Sc5ZrAu6 in #71 / r²SCAN / mean Bader charge (Sc): 1.64 e / mean Bader charge (Zr): 1.38 e / mean Bader charge (Au): -1.60 e
antifluorite K2Se / r²SCAN-L / lattice constant a: 7.633 Å [measured: a = 7.675 Å (C1)]
Sr2PtZn3Ge4 in #115, neutral Ge vacancy (V_{Ge}) (site 1 of 3), 30-site supercell, all Δμ = 0 relative to the elemental phases / MACE-MPA-0 (machine-learned potential) / formation energy: 0.54 eV
PbAc2I2 in R-3m / r²SCAN+rVV10 / electrons per atom (filled shells, Pb 6s): 1.4 / band centre from the valence band top (filled shells, Pb 6s): -7.66 eV / electrons per atom (filled shells, Pb 6p): 3.2 / band centre from the valence band top (filled shells, Pb 6p): -0.74 eV / electrons per atom (filled shells, Ac 6d): 1.9 / electrons per atom (filled shells, Ac 5f): 0.3
CsAg2LaCl6 in #15 / r²SCAN+rVV10 / mean Bader charge (Cs): 0.86 e / mean Bader charge (Ag): 0.59 e / mean Bader charge (La): 2.12 e / mean Bader charge (Cl): -0.70 e
Mg4Rh3Ni in #166 / PET-OMat-S (machine-learned potential) (remark: without LO-TO splitting) / highest zone-center phonon: 313 cm-1
BaMgAg2V2O8 in P-3, +1.6% uniaxial strain along [0001] / HSE06+BSE / binding energy of the lowest direct exciton: 1.041 eV / energy of the lowest bright exciton: 3.710 eV / refractive index at 589 nm with excitons: 2.170
LiLaSe2 in P-3m1 / PBEsol / elastic Debye temperature: 209.5 K
Hf5ScAu8 in #38 / r²SCAN / mean distance from Hf to its 5 nearest neighbours: 2.880 Å
CdZnSeS in #156 / HSE06 + spin-orbit coupling / undoped Seebeck coefficient (a, 900 K): -482 μV/K / undoped Seebeck coefficient (c, 900 K): -880 μV/K
BaSrPdPtH8 in #8 / LAK (remark: doubtful: it includes the strain energy of another functional's geometry) / formation energy: -0.59 eV/atom
TiMnGa2 in #123, (311) facet / r²SCAN / surface energy: 1.59 J/m2
Ba3MnVO8 in R-3m, random alloy / r²SCAN+U / mixing energy: 0.2 meV/atom / interaction parameter: 0.004 eV per shared site / net spin moment: 0.00 μB/atom / density: 5.24 g/cm³ / volume above Vegard's law: 0.0 %
EuTmCuS3 in Cmcm / r²SCAN / mean Bader basin volume (Eu): 19.8 Å³ / mean Bader basin volume (Tm): 13.9 Å³ / mean Bader basin volume (Cu): 12.7 Å³ / mean Bader basin volume (S): 26.0 Å³
Pb2Sb2O7 in Ima2 / r²SCANh / volume: 14.0 Å³/atom [measured: volume = 13.93 Å³/atom (diffraction)]
MnFeNi4GaSi in #123, (1,1) superlattice / LDA / magnetic moment: 0.91 μB/atom
Ti2CoNi in P4/mmm / r²SCAN / largest atomic moment: 1.47 μB / magnetisation: 0.00 T / size of the spin polarisation at Fermi level: 0.00 % / lead of parallel spins over the best other order: -21 meV per magnetic atom
Ti2Sn2PtS10 in #164 / r²SCAN+rVV10 (remark: without LO-TO splitting) / highest zone-center phonon: 385 cm-1
C14H11ClN2OS in #2 / r²SCAN+rVV10 / calculated band gap: 2.55 eV
Sr2GeSe4(100) with a Te(10-10) overlayer / r²SCAN+rVV10 / work of separation: 0.40 J/m² / shortest distance across: 3.33 Å / interface dipole: 0.49 eV
Cs2PtH4 in #136 / r²SCAN / vibrational free energy (50 K): 116 meV/atom / vibrational free energy (100 K): 110 meV/atom / vibrational free energy (200 K): 91 meV/atom / vibrational free energy (298 K): 65 meV/atom / vibrational free energy (600 K): -44 meV/atom / vibrational free energy (1000 K): -235 meV/atom
InAlSb2 in #115 / r²SCAN+rVV10 / formation energy: -0.21 eV/atom
CdZn2S3 in #9 / r²SCAN / hole mass (at 24° from the normal to the ab plane): 0.73 m_e / hole mass (at 24° from a): 0.85 m_e / hole mass (along b): 1.0 m_e
C18H26N2O20Yb2 in #2 / r²SCAN+rVV10 / electron density of states mass: 22 m_e / effective density of conduction states at 300 K: 2.5e+21 per cm³ / distance to the next conduction band of its spin: 0.00 eV / distance to the conduction bottom of the other spin: 2.49 eV / hole mass: 36 m_e / hole mass within layers: 35 m_e
Mn2MoF7 in C2221 / HSE06 / magnetic moment: 0.00 μB/atom
RaLa2PtO5 in P4/mbm / r²SCAN / electron density of states mass: 1.3 m_e / effective density of conduction states at 300 K: 3.8e+19 per cm³ / distance to the next conduction band: 0.00 eV / hole mass: 2.5 m_e / hole density of states mass: 2.9 m_e / effective density of valence states at 300 K: 1.2e+20 per cm³
Cs2BeF4 in #62 / r²SCAN / vibrational free energy (50 K): 49 meV/atom / vibrational free energy (100 K): 43 meV/atom / vibrational free energy (200 K): 23 meV/atom / vibrational free energy (298 K): -7 meV/atom / vibrational free energy (600 K): -137 meV/atom / vibrational free energy (1000 K): -365 meV/atom
Nd2RhAg in P21/m / r²SCAN / shear modulus: 17 GPa / Young's modulus: 48 GPa
Pt7Ni in #225 / r²SCAN / calculated band gap: 0.00 eV
L12 Pt3Fe in #221 / PBEsol+DMFT / largest lasting moment of a d shell in the paramagnet: 2.920 μB / largest instantaneous moment of a d shell: 3.058 μB
GePtS2Te2 in P-3m1 / BEEF-vdW / density of states within about 0.2 eV of the Fermi level: 0.648 states/eV per atom
Zr2GaC in R3m / r²SCAN / electrons per atom (filled shells, Zr 4d): 2.9 / band centre from the Fermi level (filled shells, Zr 4d): -2.35 eV / electrons per atom (filled shells, Ga 4s): 1.3 / band centre from the Fermi level (filled shells, Ga 4s): -5.61 eV / electrons per atom (filled shells, Ga 4p): 2.2 / band centre from the Fermi level (filled shells, Ga 4p): -1.80 eV